Simulation summary

MgCdSn$_{2}$Sb$_{4}$ [I$\bar{4}$], on the lattice of MgZnSn2Sb4
functional: HISS
calculated smallest direct gap: 1.233 eV

AgCuGa$_{2}$O$_{4}$ [P$\bar{6}$m2]
functional: PBEsol+U
calculated smallest direct gap: 2.018 eV

C5H5Br5 [P21/c]
functional: r2SCAN+D3(BJ)
calculated smallest direct gap: 3.950 eV

scheelite-type YVO4 [I41/a], -2% uniaxial strain along [001]
functional: GLLB-SC
calculated smallest direct gap: 4.563 eV
experiment: unstrained YVO4 (zircon, I41/amd): band gap = 3.8 eV (single crystal, optical absorption and reflectance)

10H-zinc monosulfide [P6$_{3}$mc]
functional: GW (G0W0 from r2SCAN)
remark: doubtful: the k-mesh, or the interpolation on it, may be too coarse
calculated smallest direct gap: 3.543 eV
experiment: ZnS (zincblende, F-43m): band gap = 3.54 eV (300 K, direct)

InGaS3 [P61], at 4.5 GPa
functional: HSE
calculated smallest direct gap: 3.413 eV
experiment: InGaS3 (P61) at ambient pressure: band gap = 2.73 eV (imaging spectroscopic ellipsometry)

MgCd3Pb2O8 [R-3m], on the lattice of MgCd3Sn2O8
functional: HISS
calculated smallest direct gap: 1.885 eV

ScTaO$_{4}$ (scandium orthotantalate) [I4$_{1}$md], on the lattice of IrTaO4
functional: SCAN0
calculated smallest direct gap: 6.056 eV

COS (carbonyl sulphide) [R3m], at 1.5 GPa
functional: HSE06+D3
calculated smallest direct gap: 6.077 eV

FrCdI$_{3}$ [C2/m], (001) surface, 12.2 Å film
functional: HSE03
calculated smallest direct gap: 3.914 eV

TlPbTeBr [R3m]
functional: HSE
calculated smallest direct gap: 1.455 eV

Al$_{2}$BAs$_{3}$ [P3m1], at 1.5 GPa
functional: HSE
calculated smallest direct gap: 1.278 eV

AgNaIn$_{2}$Te$_{4}$ [I$\bar{4}$2m]
functional: M06-HF
calculated smallest direct gap: 5.802 eV
median energy of the optical transitions: 9.936 eV

KIrS$_{2}$ [P$\bar{3}$m1]
functional: AM05
calculated smallest direct gap: 1.388 eV

InGaAl4Sb4P2 [Cm]
functional: HSE
calculated smallest direct gap: 0.780 eV

PbHg$_{2}$ZnTe$_{4}$ [R3m]
functional: HSE
calculated smallest direct gap: 0.896 eV